Calculated properties

crystal	space group	system	functional	remark	formation energy [eV per atom]	experimental value
BiVO4	Pbcn	-	DFT-r2SCAN	-	-2.11	-
thallium platinum aluminum selenide (TlPtAlSe4)	P-1	no spin	r²SCAN+rVV10	-	-0.53	-
calcium zirconium arsenide (CaZrAs2)	R-3m	-	DFT-r2SCAN	-	-1.41	-
Ba-Pd-Au compound Ba7PdAu4	Cm	-	DFT-r2SCAN	-	-0.63	-
alpha-Pt2Si	-	-	SCAN	-	-0.91	formation enthalpy = -0.64 eV/atom (298.15 K, calorimetry)
Rh-Pt-Bi compound RhPt2Bi4	C2/m	-	DFT-r2SCAN	-	-0.26	-
Ta2FeRuAs2	Pm	-	DFT-r2SCAN	-	-0.43	-
Y-Hf-Al compound Y2HfAl9	P4/mmm	-	DFT-r2SCAN	-	-0.43	-
C15 ZrCo2	Fd-3m	-	r²SCAN+D4	-	-0.21	formation enthalpy = -107 kJ/mol (298 K, direct synthesis calorimetry)
Nb-Sn compound NbSn2	P6222	-	DFT-r2SCAN	-	-0.08	-
La-Mg-Ag compound La2MgAg3	P-3m1	-	DFT-r2SCAN	-	-0.24	-
Ge1 Hf1 O8 Pb2	Immm	-	LAK	doubtful: it includes the strain energy of another functional's geometry	-1.89	-